| Crystal | Symmetry | System | Method | Result | experimental value |
|---|---|---|---|---|---|
| CoSBr | No. 59 | - | HSE06 | calculated direct band gap 1.31 eV; calculated SOC-corrected band gap 1.11 eV; calculated minimum direct band gap with spin-orbit coupling 1.28 eV | - |
| Cs3AsS4 | I-43m | - | HSE06 | calculated direct band gap 3.48 eV; calculated SOC-corrected band gap 3.42 eV | - |
| CuAgS | No. 63 | - | HSE06 | calculated direct band gap 1.02 eV; calculated SOC-corrected band gap 1.02 eV | CuAgS (room-temperature orthorhombic (beta), Cmc21): band gap 0.9 eV (optical diffuse reflectance) |
| CdHgO<sub>2</sub> | No. 12 | - | HSE06 | calculated direct band gap 1.95 eV; calculated SOC-corrected band gap 1.97 eV; calculated minimum direct band gap with spin-orbit coupling 2.00 eV | - |
| CaSeO<sub>3</sub> | No. 14 | - | HSE06 | calculated direct band gap 6.08 eV; calculated SOC-corrected band gap 5.81 eV | - |
| Sn<sub>2</sub>MnLa<sub>6</sub>S<sub>14</sub> | No. 143 | - | r²SCAN | calculated direct band gap 1.96 eV; calculated SOC-corrected band gap 1.83 eV | - |
| PaZnBr<sub>6</sub> | No. 12 | - | HSE06 | calculated direct band gap 2.71 eV | - |
| CdNiPuO6 | C2/c | - | HSE06 | calculated direct band gap 2.49 eV | - |
| PdB<sub>2</sub>O<sub>4</sub> | No. 122 | - | GW (G₀W₀@r2SCAN) | calculated direct band gap 3.45 eV; quasiparticle weight at the valence band maximum 0.76; spectral weight of the quasiparticle peak at the CBM 0.75; calculated SOC-corrected band gap 3.39 eV; calculated minimum direct band gap with spin-orbit coupling 3.44 eV | - |
| KInSe2 | C2/c | on the r2SCAN+rVV10 structure | DD-RSH-CAM with spin-orbit coupling | calculated direct band gap 3.22 eV | KInSe2 (C2/c): optical gap 2.71 eV (at an unstated temperature, from a Tauc plot of absorption, on a film) |
| BaYNiO4 | C2/m | - | HSE06 | calculated direct band gap 2.29 eV; density 6.23 g cm⁻³ | - |
| Nb<sub>4</sub>Sr<sub>5</sub>O<sub>15</sub> | No. 165 | - | LDA | calculated direct band gap 3.07 eV | optical gap 4.04 eV (at an unstated temperature, from the onset of diffuse reflectance, on a powder) |
| Pb<sub>2</sub>Ba<sub>3</sub>TeO<sub>9</sub> | No. 2 | - | r²SCAN | calculated direct band gap 1.10 eV; calculated SOC-corrected band gap 0.72 eV | - |
| AgTaO(SeO3)2 | Cmcm | - | HSE06 | calculated direct band gap 3.70 eV; calculated SOC-corrected band gap 3.59 eV; calculated minimum direct band gap with spin-orbit coupling 3.62 eV | band gap 3.55 eV (powder, 295 K, diffuse reflectance) |
| Al<sub>3</sub>Be<sub>2</sub>BS<sub>8</sub> | No. 81 | - | HSE06 | calculated direct band gap 3.97 eV | - |
| Ni<sub>3</sub>La<sub>4</sub>O<sub>8</sub> | No. 139 | - | r2SCAN+U | calculated direct band gap 1.20 eV | - |